At the PBEsol with the coupling to phonons level, InRhCe (P-62m) shows a linear specific heat coefficient of 14.94 mJ/(mol K²).

According to r²SCAN, In₄EuLa (P6₃/mmc) has a mean atomic volume of 28.8 Å³/atom.

At the r2SCAN+D3(BJ)-ATM level, D022 vanadium trialuminide (+1.5% uniaxial deformation along [110]) (remark: doubtful) shows a DOS within ~0.2 eV of EF of 0.159 states/eV per atom.

According to LAK, CaF2 (Fm-3m) has a mean atomic volume of 13.4 Å³/atom. As measured, CaF2 (Fm-3m) has a volume of 13.50 Å³/atom (100 K, diffraction).

At the r2SCAN+rVV10 level, PbHf₃B (Pm-3m) shows a density ρ of 12.99 g/cm3, an energy relative to competing phases of 131 meV/atom, a cohesive energy (E_coh) of 6.22 eV per atom and a D(EF) of 0.51 per eV per atom.

At the r²SCAN level, RuMo₂W (Fm-3m) shows a mean atomic volume of 15.3 Å³/atom.

At the r2SCAN+rVV10 level, osmium pentachloride (C2/m) shows a density ρ of 4.19 g/cm3, an energy relative to competing phases of -55 meV/atom and a cohesive energy (E_coh) of 3.20 eV per atom.

According to r²SCAN, Be₄Ir₄ReSi (R3m) has a magnetization M of 0.00 μB per atom.

At the GGA-PBE level, Al₃CuNi₄ (R-3m) shows a shear modulus G of 44 GPa and an E-modulus of 122 GPa.

According to GGA-PBEsol, L12 Ga₃Sc (remark: doubtful) has an average Fermi velocity of 6.174 10⁵ m/s.

According to the Bethe-Salpeter equation (on r2SCAN's bands), CdSb2O6 (P-31m) (gap: HSE06) has a BSE binding energy of the lowest singlet exciton of 0.273 eV and a first bright exciton energy above S1 of 0.000 meV.

According to r²SCAN, VHfCN (P4/nmm) has a compression modulus of 266 GPa.

According to HSE, Sn₃TlRb₂F₉ (P3c1) has a calculated band gap of 4.45 eV.

At the optB86b-vdW level, bismuth orthoborate (R3m) shows a density ρ of 7.35 g/cm3 and an energy relative to competing phases of 62 meV/atom.

At the PBE+D3(BJ) level, a sheet of Sb2SeTe2 (R3m) (2 layers) shows a cleaving energy of 0.51 J/m².

At the GGA-PBEsol level, antifluorite dipotassium sulfide shows a compression modulus of 21 GPa.